Q: What does PBEsol give for kesterite-type Cu$_{2}$Se$_{4}$SnZn (sheared by +3% between the [110] and [001] axes)?
A: The lowest optical phonon at the zone centre (negative if imaginary) is 58.73 cm⁻¹.

Task: estimate the r2SCAN result for orthorhombic Cl$_{3}$Eu$_{3}$LiO$_{4}$Si in Pmna.
Answer: bulk over shear modulus 1.97, longitudinal sound speed 4.07 km/s, transverse sound speed 2.24 km/s, mean sound speed 2.50 km/s, Debye temperature 281 K and minimum lattice thermal conductivity 0.68 W/(m K)

Q: What does r²SCAN+rVV10 give for Li2CeYTe4 in P2/m?
A: The formation energy is -1.52 eV/atom.

Q: What does HSE06 give for Mg on the Lu site in monoclinic Lu$_{2}$O$_{7}$Si$_{2}$ in C2/m (remark: further charges may be stable)?
A: The transition level above valence band (+2/+1) is 0.32 eV, the transition level below conduction band (+2/+1) is 6.21 eV, the transition level above valence band (+1/0) is 0.43 eV, the transition level below conduction band (+1/0) is 6.11 eV, the transition level above valence band (0/-1) is 0.93 eV and the transition level below conduction band (0/-1) is 5.61 eV.

Q: What does r²SCAN+DMFT at 600 K with a fixed double counting, paramagnetic give for hexagonal SrCo$_{2}$Al$_{9}$ intermetallic in P6/mmm?
A: The paramagnet's gap by DMFT is 0.0 eV, the mass enhancement by DMFT is 1.06, the largest instantaneous local moment along one axis by DMFT is 1.24 μB and the paramagnet's largest lasting local moment along one axis by DMFT is 0.00 μB.
When SrCo2Al9 (P6/mmm) is measured, the band gap is 0 eV (a metal, no gap).

Q: What does r2SCAN give for tetragonal Y$_{3}$CuAl$_{2}$ intermetallic in P4/mmm?
A: The mean Bader basin volume (Y) is 17.4 Å³, the mean Bader basin volume (Cu) is 24.6 Å³ and the mean Bader basin volume (Al) is 29.6 Å³.

Q: What does r²SCAN+rVV10 give for Fr2PaAt6 in Fm-3m?
A: The energy above hull is 0.0 meV/atom, the density is 7.09 g/cm³ and the formation energy with spin-orbit coupling is -1.135 eV/atom.

Q: What does r²SCAN with HSE06 band edges give for the N self-interstitial in chalcopyrite BeN$_{2}$Si in I$\bar{4}$2d (remark: further charges may be stable)?
A: The zero phonon line (hole capture at charge 0) is 2.52 eV and the relaxation energy (hole capture at charge 0) is 1.66 eV.

Task: estimate the HSEsol result for α-IrV in Cmmm.
Answer: formation energy -0.74 eV/atom

Task: estimate the GFN1-xTB (tight binding) result for orthorhombic AsGa$_{3}$P$_{2}$ in Imm2.
Answer: volume 22.9 Å³/atom

Task: estimate the r²SCAN+rVV10 result for cubic Sr$_{3}$SnO(100)/rhombohedral Sb$_{2}$Te$_{3}$(0001).
Answer: shortest distance across 3.27 Å and interface dipole -1.17 eV

Q: What does r²SCAN+U give for monoclinic Na$_{2}$NpO$_{3}$ (sodium neptunium oxide) in C2/m?
A: The sizes of spin moments (with spin-orbit coupling, Np) is 2.49 μB and the net spin moment (with spin-orbit coupling) is 2.86 μB per formula unit.